1. BaPdTe (space group P63/mmc): r²SCAN+rVV10 me* (∥ ab) 0.43 m_e, effective mass of electrons along the crystallographic c axis 1.9 m_e
2. Na3WN3 (space group Cc): r2SCAN meta-GGA mn* at 2° to the bc-plane normal 0.53 m_e, effective mass of electrons along the crystallographic b axis 0.94 m_e, me* at 2° from c 1.5 m_e
3. Y2P4O13 (space group C2221): r2SCAN meta-GGA effective mass of electrons along the crystallographic c axis 0.55 m_e, me*[100] 0.58 m_e, effective mass of electrons along the crystallographic b axis 0.60 m_e
4. Cs3LaAc2Te6 (space group C2/m): r²SCAN+rVV10 electron effective mass at 2° from c* 0.62 m_e, conduction-band effective mass normal to that direction 0.48 m_e
5. Ac3NpO7 (space group Cmcm): r2SCAN meta-GGA effective mass of electrons along the crystallographic c axis 7.3 m_e, effective mass of electrons along the crystallographic b axis 15 m_e, me*[100] 34 m_e
6. V9O21(PO4) (space group I-4): r2SCAN meta-GGA effective mass of electrons along the crystallographic c axis 0.59 m_e
7. Sr2TiWO6 (space group P-1): r²SCAN+U me* (5° from [1−10]) 0.43 m_e, me* (6° from [110]) 0.47 m_e, electron effective mass at 2° from c* 3.9 m_e
8. TlCaVO4 (space group P21/m): r²SCAN+rVV10 effective electron mass at 15° to the a direction 3.5 m_e, effective mass of electrons along the crystallographic b axis 3.6 m_e, electron effective mass at 15° from c* 7.7 m_e
9. BaSm2S4 (space group Pnma): r²SCAN+rVV10 effective mass of electrons along the crystallographic b axis 0.35 m_e, effective mass of electrons along the crystallographic c axis 0.62 m_e, me*[100] 1.0 m_e
10. Rb3In3RuO8 (space group R-3m): r2SCAN meta-GGA me* (∥ ab) 5.0 m_e
11. MoSe2 (molybdenum diselenide) (space group P-6m2): r²SCAN+rVV10 me* (∥ ab) 0.68 m_e, effective mass of electrons along the crystallographic c axis 0.69 m_e [measured: MoSe2 (1H monolayer, P63/mmc): electron mass = 0.8 m_e (monolayer, temperature dependence of Shubnikov-de Haas oscillation amplitude); MoSe2 (P63/mmc): electron mass = 0.8 m_e (monolayer)]
12. Na3Al(BO3)2 (space group P-3m1): r2SCAN meta-GGA me* (∥ ab) 0.62 m_e, effective mass of electrons along the crystallographic c axis 0.44 m_e
13. Rb2TeBr2Cl4 (space group I4/m): r²SCAN+rVV10 me* (∥ ab) 0.78 m_e, effective mass of electrons along the crystallographic c axis 0.45 m_e
14. Ti2VO5(OH) (space group P21/c): r²SCAN+U effective mass of electrons along the crystallographic b axis 3.0 m_e, me* at 2° from c 11 m_e, mn* at 2° to the bc-plane normal 22 m_e
15. SrCaO2 (space group R-3m): r2SCAN meta-GGA me* (∥ ab) 0.54 m_e, effective mass of electrons along the crystallographic c axis 0.56 m_e
16. LiNbTeO6 (space group R3): r2SCAN meta-GGA me* (∥ ab) 0.72 m_e, effective mass of electrons along the crystallographic c axis 0.64 m_e